In experiments on CdGa2S4 (I-4) at ambient pressure, the electron mass is 0.19 m_e (single crystal, in the basal plane, 10 K, analysis of measured exciton spectra). At the DFT (PBEsol) level, defect chalcopyrite CdGa2S4 (space group I-4) (at 1.5 GPa) shows a mean electron mass of 0.21 electron masses.
At the r2SCAN+rVV10 level, Sr4Bi2O (space group I4/mmm, no. 139) shows a mean electron mass of 0.26 electron masses.
As measured, unstrained SiC (phase not stated) has an electron mass of 0.6 m_e. According to DFT (PBE), 14H-carborundum (space group P3m1, no. 156) (biaxially strained by +1% in the (10-10) plane) has a mean electron mass of 0.47 electron masses.
At the r2SCAN meta-GGA level, YInSb2O8 (space group P2/c, no. 13) shows a mean electron mass of 0.33 electron masses.
According to DFT (PBE), thallium fluorosilicate (space group Fm-3m, no. 225) has a mean electron mass of 0.57 electron masses.
At the r2SCAN meta-GGA level, InAlS2 (space group I-42d, no. 122) shows a mean electron mass of 0.46 electron masses.
According to WC, w-boron nitride (under +2.25% shear between [11-20] and [0001]) has a mean electron mass of 0.41 electron masses.
According to DFT (PBE), BaPbHf2O6 (space group Pmm2, no. 25) has a mean electron mass of 0.92 electron masses.
At the DFT (PBEsol) level, tetragonal CsAuBr3 perovskite (space group I4/mmm, no. 139) shows a mean electron mass of 0.12 electron masses.
At the HSE06 with spin-orbit coupling where it matters level, SrMg5As4 (space group P-3m1, no. 164) (carriers: electrons) shows a mean electron mass of 0.39 electron masses.
According to PBE+D3(BJ), strontium dihydride (space group Fm-3m, no. 225) has a mean electron mass of 0.48 electron masses.
As measured, TiO2 (anatase, I41/amd) at ambient pressure has an electron mass of 1 m_e (smallest effective mass, slightly oxygen-deficient). At the r2SCAN meta-GGA level, anatase (titanium(IV) oxide) (at 7.5 gigapascals) shows a mean electron mass of 0.58 electron masses.
According to DFT (PBE), magnesium germanium nitride (space group R-3m, no. 166) (biaxially strained by +3% in the (0001) plane) has a mean electron mass of 0.40 electron masses.
In the lab, unstrained ZnTe (F-43m) shows an electron mass of 0.13 m_e. At the PBE+D3 level, zinc telluride (+3% strain applied along the [111] axis) shows a mean electron mass of 0.08 electron masses.
According to DFT (PBEsol), TiGeN2O (space group Cm, no. 8) (under +3% shear between [001] and [010]) (remark: doubtful) has a mean electron mass of 1.45 electron masses.
According to r2SCAN meta-GGA, Cd6S3TeSe2 (space group P31m, no. 157) has a mean electron mass of 0.12 electron masses.
According to WC, zinc-blende BeS (space group F-43m) (at 6 GPa) has a mean electron mass of 0.35 electron masses.
At the r2SCAN meta-GGA level, HgZnI4 (space group P21/m, no. 11) shows a mean electron mass of 0.27 electron masses.
At the GLLB-SC level, BAlN2 (space group P3m1) shows a mean electron mass of 0.49 electron masses.
According to DFT-LDA, sulphuric acid (space group P212121, no. 19) has a mean electron mass of 0.52 electron masses.
In experiments on ZnS (F-43m), the electron mass is 0.34 m_e (zincblende, average mass at zone centre). According to DFT (PBEsol), zinc-blende ZnS has a mean electron mass of 0.17 electron masses.
According to DFT-LDA, NaNCO (space group R3m, no. 160) (biaxially strained by +1.5% in the (0001) plane) has a mean electron mass of 0.65 electron masses.
At the r2SCAN meta-GGA level, Ca5Ge5H2Br14 (space group P3m1, no. 156) shows a mean electron mass of 0.35 electron masses.
At the r2SCAN+rVV10 level, TlCrSnS4 (space group Pm, no. 6) shows a mean electron mass of 0.62 electron masses.
At the r2SCAN meta-GGA level, NaTlSe2 (space group R-3m, no. 166) shows a mean electron mass of 0.33 electron masses.
According to DFT-LDA, Al2TeSe (space group R3m, no. 160) has a mean electron mass of 0.34 electron masses.
In the lab, unstrained KTaO3 (perovskite, Pm-3m) shows an electron mass of 0.8 m_e (density-of-states, Seebeck coefficient). According to r2SCAN meta-GGA, cubic perovskite potassium metatantalate (biaxially strained by -3.6% in the (001) plane) has a mean electron mass of 0.40 electron masses.
According to DFT-LDA, Sn4Se5S3 (space group Cm, no. 8) (+1.5% strain applied along the [001] axis) (remark: doubtful) has a mean electron mass of 0.40 electron masses.
According to DFT (PBE), ScAlN2 (space group P-4m2, no. 115) has a mean electron mass of 0.66 electron masses.
According to r2SCAN+D3(BJ), an ultrathin sheet of W2Se3S (space group Cm, no. 8) (N = 2 layers) has a mean electron mass of 0.43 electron masses.
According to DFT (PBEsol), YAlN2 (space group P3m1) (+3% biaxial strain in the (0001) plane) has a mean electron mass of 0.23 electron masses.
According to DFT (PBE), AlInO3 (space group R-3c, no. 167) has a mean electron mass of 0.27 electron masses.